Computed values

Calculations on RuPtGa₂ (space group P4/mmm, No. 123) with r²SCAN yield a density of states at the Fermi level with spin-orbit coupling of 0.25 per eV per atom. With r²SCAN, we obtain for brannerite-type ZnV₂O₆ ([001] axis strained uniaxially by -2%) a mean atomic volume of 10.8 A^3/atom. As measured, unstrained ZnV2O6 (C2) has a volume of 11.07 Å³/atom (diffraction). Calculations on antimony-121 Mössbauer spectra of MgAg₄Sb (space group C2/m, No. 12) with r²SCAN yield a Sb isomer shift relative to InSb of -1.94 mm/s, an e²qQ for Sb of 5.63 mm/s, a principal component of the electric field gradient at the antimony site of -12.8 ×10²¹ V/m² and a Sb-site field-gradient asymmetry parameter of 0.32. Calculations on La₄Rh₂Zn₅ (space group P2/m, No. 10) with r²SCAN yield a shortest Zn–Zn distance of 2.58 Å, a shortest Rh–Zn distance of 2.68 Å and a shortest La–Rh distance of 2.81 Å. Calculations on TaNb₄C₄ (space group I4/m, No. 87) with r²SCAN yield a theoretical density of 9.02 g/cm3, an atomisation energy per atom of 7.77 eV atom⁻¹ and a density of states at the Fermi energy of 0.34 per eV per atom. Calculations on V4SnC2Se (space group P-6m2) with SevenNet-0 (machine-learned potential) yield a mean atomic volume of 12.8 A^3/atom. With r2SCAN+U, we obtain for La₃NpO₇ (space group P1̄, No. 2) a fully spin-polarised energy range at the top of the valence band of 1.20 eV and an energy of the other spin channel's band edge above the conduction band minimum of 0.56 eV. With PBEsol, we obtain for HfTaVSi6 (space group P2) a lowest zone-centre optic mode frequency (negative when imaginary) of 102.0 cm⁻¹, an electron-phonon coupling strength λ of 0.229 and an electron mean free path (EMFP) at 300 K of 14.20 nm. Calculations on orthorhombic YF₃ (space group Pnma, No. 62) with MS2 yield a ΔHf of -4.14 eV atom⁻¹. Experiment gives YF3 (Pnma) a formation enthalpy of -1720.8 kJ/mol. Calculations on Ag₃AlGa₂S₆ (space group P31m, No. 157) with r²SCAN yield a ΔHf of -0.62 eV atom⁻¹. With r2SCAN+rVV10, we obtain for glassy Se-Ge-As-Sb (9 at.% Ge, 5 at.% As and 5 at.% Sb, balance Se) (remark: a learned potential made the glass) a harmonic heat capacity at 500 K of 0.305 J/g·K and a harmonic heat capacity at 600 K of 0.306 J/g·K. Calculations on CsNa2MnO4 (space group I-42m) with r2SCAN + SOC yield an orbital magnetic moment of manganese with spins along c of -0.022 μB. Calculations on ZrS3 (space group P21/m) (+2.25% uniaxial strain along [100], other dimensions held) with r2SCAN+D3(BJ) (remark: without LO-TO splitting) yield a highest phonon wavenumber at q = 0 (without LO–TO splitting) of 544 cm⁻¹. Experimentally, unstrained ZrS3 (P21/m) has a highest zone-centre phonon of 530 cm⁻¹ (298 K, Ag mode, Raman). With r²SCAN, we obtain for the (001) surface of AgPtGaO4 (space group Imma) (ending in half a plane of Ga over 2 O, from the bulk band edges) a surface IP of 4.78 eV. With r2SCAN with HSE06 band edges, we obtain for a Cu antisite on the Zn site (Cu_Zn) in stannite-type Cu₂ZnGeS₄ (at the allowed chemical potentials that minimize its formation energy) an E_form (EF at midgap) of 0.00 eV. Calculations on delafossite CuGaO₂ (space group R3̄m, No. 166) ([112̄0] axis strained uniaxially by +1.5%) with PBEsol yield a mean atomic volume of 11.0 A^3/atom. Experimentally, unstrained CuGaO2 (R-3m) has a volume of 11.32 Å³/atom (diffraction). Calculations on LiRuSn₄ (space group I4/mcm, No. 140) with r²SCAN yield a ħω_p of 3.7 eV, a root-mean-square Fermi velocity of 0.55 ×10⁶ m/s, a D(EF) including both spins of 0.36 per eV per atom, a λe-ph of 0.46, a transport EPC parameter of 0.45 and a phonon energy ħω where cumulative λtr(ω) reaches λtr/2 of 13 meV. Calculations on K₂Pb₂Ti₂O₇ (space group P3̄, No. 147) with r2SCAN + SOC yield a valence-band spin splitting of 0.00 meV, a linear-in-k valence-band spin-splitting parameter of 0.00 eV Å, a spin splitting ΔCB of 0.00 meV and a coefficient α of the linear-in-k spin splitting in the conduction band of 0.00 eV Å. Calculations on TlSb₃F₁₈ (space group P3̄, No. 147) with r2SCAN+rVV10 yield an ω_max of 720 cm⁻¹, a maximum ωLO(Γ) of 720 cm⁻¹, a DOS-weighted average phonon frequency ωav of 301 cm⁻¹, a Debye temp. (from avg. phonon frequency) of 578 K, a largest phonon DOS gap of 64 cm⁻¹ and a zero-point vibrational energy of 56.0 meV per atom. With r²SCAN, we obtain for orthorhombic Ti₃Sn an electron velocity at the Fermi level of 2.00 10⁵ m/s. With r²SCAN, we obtain for PbBiO₂I (space group I4mm, No. 107) an in-plane electron effective mass m*ab of 0.26 m_0 and a conduction-band effective mass along c of 2.4 m_0. With HSE06, we obtain for Cd₂OTe (space group I4̄2d, No. 122) ((001) in-plane biaxial strain of +3%, no out-of-plane cell relaxation) (remark: doubtful) a calculated minimum direct energy gap of 0.456 eV. Calculations on Cr₈P₅ (space group Amm2, No. 38) with r²SCAN yield a N(EF) of 0.39 per eV per atom. With GAM, we obtain for Ni3Pt4Cu (space group P4/mmm) an average DOS within approximately ±0.2 eV of the Fermi level of 1.337 states/eV per atom, a spin polarization around the Fermi energy of -69.50 % and a maximum spin magnetic moment on a single atom of 0.899 μB.